Within r²SCAN+rVV10, the Cu(111)/TiAl-terminated Ti3AlN(001) interface is found to have a spacing of 2.16 Å.

Within LDA, beta-MoGe2 (-1.2% uniaxial strain along [100]) is found to have a volume of 14.6 Å³ per atom. Experimentally, unstrained MoGe2 (Pnma) has a volume of 15.65 Å³/atom (diffraction).

Nb2ZnAl3 (P6_3/mmc, No. 194) was studied in r2SCAN, where its field gradient Vzz (Nb) equals -4.49 ×10²¹ V/m², its field gradient's asymmetry (Nb) equals 0.00, its quadrupole coupling size (Nb) equals 34.7 MHz, its highest NQR line (Nb) equals 5.79 MHz, its field gradient Vzz (Zn) equals 2.13 ×10²¹ V/m² and its field gradient's asymmetry (Zn) equals 0.00.

CdHg3S3Te (Pmn2_1, No. 31) was studied in r²SCAN-L (remark: doubtful: it includes the strain energy of another functional's geometry), where its formation energy equals -0.27 eV per atom.

Within HSE06, CuHgSBr (Pmma, No. 51) is found to have a calculated least direct gap of 1.98 eV, a calculated band gap with spin-orbit coupling of 1.91 eV and a calculated least direct gap with spin-orbit coupling of 2.00 eV.

Y5CuSe4 (C2/m) was studied in r2SCAN, where its formation energy equals -1.69 eV per atom.

TaNi2Te2S (P21/m) was studied in r²SCAN+rVV10, where its interband ε2 (3 eV) equals 13 and its interband ε2 (5 eV) equals 7.8.

Within r²SCAN+rVV10, SrSe2 (I4/mcm, No. 140) is found to have a distance to the next valence band of 1.19 eV.

Within r²SCAN shifted to the HSE06 gap, Ag3TiF9 (Cc, No. 9) is found to have a refractive index at long wavelengths of 2.42, an electronic permittivity of 5.88, a refractive index at 589 nm of 1.24, a birefringence at long wavelengths of 0.933, a birefringence at 589 nm of 0.896 and an onset of direct absorption at 1 per μm of 1.08 eV.

Pt migration by the vacancy mechanism in CoSi2 (Fm-3m) (fluorite-type, on Co's site, paired with a vacancy of Co) was studied in r2SCAN, where its migration barrier (in all three dimensions) equals 2.98 eV.

MgOs2O6 (R3, No. 146) was studied in HSE06, where its largest atomic moment equals 1.23 μB, its magnetisation equals 0.00 T and its lead of parallel spins over the best other order equals -341 meV per magnetic atom.

Within r2SCAN, CaLaCuSi3 (Fmmm, No. 69) is found to have an elastic constant (C11) of 193 GPa, an elastic constant (C12) of 35.4 GPa, an elastic constant (C13) of 48.9 GPa, an elastic constant (C22) of 127 GPa, an elastic constant (C23) of 38.5 GPa and an elastic constant (C33) of 203 GPa.

Within r²SCAN+SOC, the (100) facet of BaAg2In2 (P4/nmm, No. 129) (9.5 Å film) (remark: doubtful: the cells may differ in a second way, such as a distortion that only some of them made, so their differences needn't come from the stated change) is found to have a work function of 3.48 eV.

A statistically disordered mixed crystal of Zn0.933Pd0.067S (F-43m, No. 216) was studied in r2SCAN, where its mean sizes of spin moments in atomic spheres (Pd) equals 0.43 μB.

Within r2SCAN, Y2MgIr2 (P4/mbm, No. 127) is found to have a bulk modulus of 104 GPa.

BaTeS3 (Pnma, No. 62) was studied in r²SCAN+rVV10 and r²SCAN, where its electron Frohlich coupling equals 2.61, its electron polaron binding equals 58 meV, its electron polaron mass equals 2.1 m_e, its hole Frohlich coupling equals 2.72, its hole polaron binding equals 60 meV and its hole polaron mass equals 2.1 m_e.

The (111) facet of C15 CeOs2 was studied in r2SCAN, where its surface energy equals 2.08 J/m².

Within r²SCAN+rVV10, In2BiSb (I-42d, No. 122) is found to have a mean phonon frequency (In) of 110 cm-1, a mean phonon frequency (Bi) of 84 cm-1 and a mean phonon frequency (Sb) of 118 cm-1.

Within r2SCAN, Zr2Zn3In3 (Pmmm, No. 47) is found to have a states at the Fermi level per eV per atom of its element (Zr 4d) of 0.69, a states at the Fermi level per eV per atom of its element (Zn 3d) of 0.008, a states at the Fermi level per eV per atom of its element (In 5s) of 0.012 and a states at the Fermi level per eV per atom of its element (In 5p) of 0.14.

Within r2SCAN, the (0001) facet of Al6Ge5 (R-3c, No. 167) (outermost layer Ge, subsurface 3 Al, from the bulk band edges) is found to have a surface ionization energy of 5.06 eV.

AgSn2SbTe4 (P2/m) was studied in r²SCAN+rVV10, where its elastic constant (C11) equals 82.7 GPa, its elastic constant (C12) equals 34.6 GPa, its elastic constant (C13) equals 40.5 GPa, its elastic constant (C22) equals 79.2 GPa, its elastic constant (C23) equals 44.6 GPa and its elastic constant (C33) equals 68.7 GPa.

Within r2SCAN, Ni5SnGe (P4/mmm) is found to have a volume of 12.8 Å³ per atom.

Ta8B11 (Imm2, No. 44) was studied in r2SCAN, where its reflectance (450 nm) equals 50 %, its reflectance (550 nm) equals 52 %, its reflectance (633 nm) equals 53 % and its reflectance (650 nm) equals 53 %.

SrLa2WO7 (P2_1/c, No. 14) was studied in r2SCAN, where its density equals 7.01 g/cm³, its energy above competing phases equals -17 meV/atom and its cohesive energy equals 6.69 eV/atom.